Experiment gives BaClF (P4/nmm) a C11 of 71.9 GPa (sound velocities), a C12 of 28.2 GPa (sound velocities) and a C13 of 31.9 GPa (sound velocities). Within rVV10, matlockite-type BaClF (space group P4/nmm) is found to have an isotropic shear modulus of 20.6 GPa, an isotropic Young's modulus of 54.1 GPa, an isotropic Poisson's ratio of 0.315, an elastic stiffness constant C$_{11}$ of 77.8 GPa, an elastic stiffness constant C$_{12}$ of 28.6 GPa and an elastic stiffness constant C$_{13}$ of 39.3 GPa.

Measurements on CuAl2 (I4/mcm) find a shear modulus of 41.4 GPa (4.2 K, ultrasonic pulse-echo), a Young's modulus of 103 GPa and a Poisson's ratio of 0.34. Within rev-vdW-DF2, theta-CuAl2 (space group I4/mcm) is found to have an isotropic shear modulus of 39.2 GPa, an isotropic Young's modulus of 104 GPa, an isotropic Poisson's ratio of 0.326, an elastic stiffness constant C$_{11}$ of 176 GPa, an elastic stiffness constant C$_{12}$ of 63.6 GPa and an elastic stiffness constant C$_{13}$ of 56.2 GPa.

As measured, Be2B (Fm-3m) has a shear modulus of 130 GPa (ceramic, contains BeO and BeB2 impurities, some porosity). antifluorite Be$_2$B (space group Fm$\bar{3}$m) was studied in revPBE+D3, where its isotropic shear modulus equals 123 GPa, its isotropic Young's modulus equals 295 GPa, its isotropic Poisson's ratio equals 0.195, its elastic stiffness constant C$_{11}$ equals 286 GPa, its elastic stiffness constant C$_{12}$ equals 98.4 GPa and its elastic stiffness constant C$_{13}$ equals 98.4 GPa.

As measured, V3Ge (Pm-3n) has a C11 of 297 GPa and a C12 of 104.2 GPa (single crystal, 300 K, ultrasonic pulse technique). Within rev-vdW-DF2, A15 V$_3$Ge is found to have an isotropic shear modulus of 45.1 GPa, an isotropic Young's modulus of 126 GPa, an isotropic Poisson's ratio of 0.391, an elastic stiffness constant C$_{11}$ of 246 GPa, an elastic stiffness constant C$_{12}$ of 165 GPa and an elastic stiffness constant C$_{13}$ of 165 GPa.